Calculated properties

[HSE] NaHSO₄ (sodium acid sulfate) [#14]: theoretical minimum direct energy gap = 7.65 eV, theoretical Eg^SOC = 7.65 eV
[r2SCAN+U] CaScPu2O8 [P2]: Sc NQCC (absolute value) = 9.51 MHz, highest Sc NQR frequency = 1.99 MHz
[MS2] LaB₄ (lanthanum tetraboride) [#127]: a-axis length = 7.265 Å, c-axis lattice parameter = 4.163 Å [experimental value: a = 7.324, c = 4.181 Å (UB4 type, powder, 298 K, X-ray diffraction)]
[HSE] Rb₂Hg₃Te₄ [#60]: theoretical Eg = 1.87 eV
[r2SCAN+rVV10] AgHg2AlTe4 [I-42m]: average volume of silver atoms by Bader partitioning = 25.5 Å³, average volume of mercury atoms by Bader partitioning = 29.3 Å³, average volume of aluminum atoms by Bader partitioning = 8.7 Å³, average volume of tellurium atoms by Bader partitioning = 41.6 Å³
[r²SCAN] LaMgMnSi2 [I-4m2]: NN Si–Si separation = 2.44 Å, Mg–Si nearest-neighbor distance = 2.62 Å, Mn–Si nearest-neighbor distance = 2.62 Å, La–Si nearest-neighbor distance = 3.25 Å
[r2SCAN+rVV10 with HSE06 band edges] GeAsS [#52], phosphorus replacing sulfur (PS), at the chemical potential limit most favorable to the defect: defect formation energy at mid-gap = 0.99 eV
[r2SCAN+rVV10 with HSE06 band edges] Cd₄Te₃Se [#215], native tellurium interstitial (Teᵢ): E_ZPL (electron capture, initial charge +1) = 1.15 eV, Franck-Condon shift dFC for capture of an electron by a center of charge +1 = 0.26 eV, average phonon energy ⟨ħω⟩ for electron trapping at a defect of charge +1 = 15 meV, lower limit on the Huang–Rhys factor for electron capture by a center of charge +1 = 16.8, classical electron capture barrier for charge state +1 = 0.78 eV, peak emission energy Eem for electron capture at charge +1 (if radiative) = 0.90 eV
[r²SCAN] CuZnSe₂ [#160]: g(EF) = 0.46 per eV per atom
[r²SCAN] PdPtSn2 [P21/m]: maximum ρλ over the transport axes = 14.6 ×10⁻¹⁶ Ω m²
[r2SCAN+rVV10] La7RuCl12 [R-3]: zz component of the Ru electric-field-gradient tensor in its principal axis system = -3.18 ×10²¹ V/m², Ru quadrupolar asymmetry parameter ηQ = 0.00, Ru NQCC (absolute value) = 35.4 MHz, highest Ru NQR frequency = 10.6 MHz
[vdW-DF] Zr₂BN [#63] (remark: doubtful: it includes the strain energy of another functional's geometry): enthalpy of formation = -1.34 eV/atom
[r²SCAN] BaAg₂GeS₄ [#23]: atomic volume = 23.9 Å3/atom [experimental value: BaAg2GeS4 (I-42m): volume 23.36 Å³/atom (diffraction)]
[r2SCAN+rVV10] BeO(11-20)/Sb₂Te₂Se(0001) interface: work of separation (WoS) = 0.257 J/m2, minimum interfacial distance = 3.29 Å, dipole-induced potential shift at the interface = -0.153 eV
[r2SCAN+rVV10 with HSE06 band edges] TlNdS₂ [R3̄m, #166], cobalt substitutional on neodymium, growth conditions giving the lowest defect formation energy (remark: further charges may be stable): formation energy in the -1 charge state with the Fermi level at the valence band maximum = 2.13 eV, formation energy in the -2 charge state with the Fermi level at the valence band maximum = 3.10 eV, formation energy in the -3 charge state with the Fermi level at the valence band maximum = 5.50 eV, formation energy in the -4 charge state with the Fermi level at the valence band maximum = 8.11 eV
[r2SCAN+rVV10] (H3O)NO3·2H2O [P212121]: energy above the convex hull = 0.0 meV per atom, E_coh per atom = 3.62 eV/atom, volumetric mass density = 1.75 g/cm³ [experimental value: density 1.583 g/cm³ (solid, 194 K)]
[HSE] In7Pb5 [Pmm2], +0.75% biaxial strain in the (001) plane: theoretical Eg = 0.00 eV
[r²SCAN] Rh₂FeIn [#123]: enthalpy of formation = -0.33 eV/atom
[DFT-LDA] In₃B₂As₅ [#44]: enthalpy of formation = 0.04 eV/atom
[GGA-PBEsol] Ru3Zn [Pmmm]: atomic volume = 13.3 Å3/atom
[r2SCAN+rVV10] Fe₃Al₂Si₃(001)/rhombohedral Al₂O₃(0001) interface: work of separation (WoS) = 1.99 J/m2, minimum interfacial distance = 1.86 Å, dipole-induced potential shift at the interface = 1.21 eV
[r2SCAN+rVV10] a-(ZrO₂)₀.₄₆₃(TiO₂)₀.₂₈₂(La₂O₃)₀.₁₃(SrO)₀.₁₂₄ (remark: a learned potential made the glass): vibrational specific heat (harmonic, T = 100 K) = 0.192 J/(g K), vibrational specific heat (harmonic, T = 150 K) = 0.289 J/(g K), vibrational specific heat (harmonic, T = 200 K) = 0.362 J/(g K), vibrational specific heat (harmonic, T = 250 K) = 0.414 J/(g K), vibrational specific heat (harmonic, T = 300 K) = 0.452 J/(g K), vibrational specific heat (harmonic, T = 400 K) = 0.499 J/(g K)
[r²SCAN] Y₂RhAu₃Al₄ [#115]: bare conduction-electron plasma energy Ep = 4.43 eV, smallest principal Drude plasma energy ħω_p = 3.28 eV, ħω of the lowest plasmon = 13.15 eV, plasmonic quality factor −ε1/ε2 at 633 nm = 0.44, αs (opaque sample) = 39 %, fraction of daylight transmitted by a 10-nm-thick film = 37 %
[r2SCAN + SOC] InGa₃O₆ [#2], n-type conduction: highest power factor normalised by the relaxation time at room temperature = 2.0 ×10¹⁰ W/(m K² s), highest power factor normalised by the relaxation time at 600 K = 5.7 ×10¹⁰ W/(m K² s), highest power factor normalised by the relaxation time at 900 K = 10 ×10¹⁰ W/(m K² s)
[r²SCAN] Pb7Bi4Se13 [C2/m], neutral Se vacancy, Se-rich: E_f = 1.96 eV
[r2SCAN+rVV10] Mo₂N(001)/cubic CdS(100) interface: minimum interfacial distance = 2.55 Å, dipole-induced potential shift at the interface = -2.37 eV
[r2SCAN+rVV10 with HSE06 band edges] film of Sb₂Te(0001) on TiO₂(100) [P4₂/mnm] (remark: this method failed a lab check: a barrier's change between two metals on one substrate): Ec − EF at the interface = 0.48 eV, EF − Ev at the interface = 2.90 eV
[SevenNet-0 (machine-learned potential)] HgTe [P63/mmc]: atomic volume = 35.0 Å3/atom [experimental value: HgTe (F-43m): volume 34.01 Å³/atom (diffraction)]
[r2SCAN+rVV10 shifted to the HSE06 gap] C₁₃H₁₂Cl₂FeN₃O₃ [#2]: static refractive index n(0) = 1.77, high-frequency dielectric constant = 3.15, n at 589 nm = 1.82, Δn(λ → ∞) = 0.298, double refraction for 589 nm light = 0.323, reciprocal dispersive power = 23
[r2SCAN+rVV10] a-Hf₀.₅₃Al₀.₃₄Sr₀.₁₃O₀.₇₄₆N₀.₆₃₆ (remark: a learned potential made the glass): specific mass = 7.09 g/cm³
[r2SCAN+rVV10] C7H3NO4Zn [Pna21]: energy above the convex hull = 210 meV per atom, E_coh per atom = 5.48 eV/atom, volumetric mass density = 2.22 g/cm³
[r²SCAN] Au₄Hf₂ZrSn₄ [#121], neutral tin-site vacancy (VSn) (site 2 of 2), 33-atom supercell, referenced to the pure elements: E_f = 3.33 eV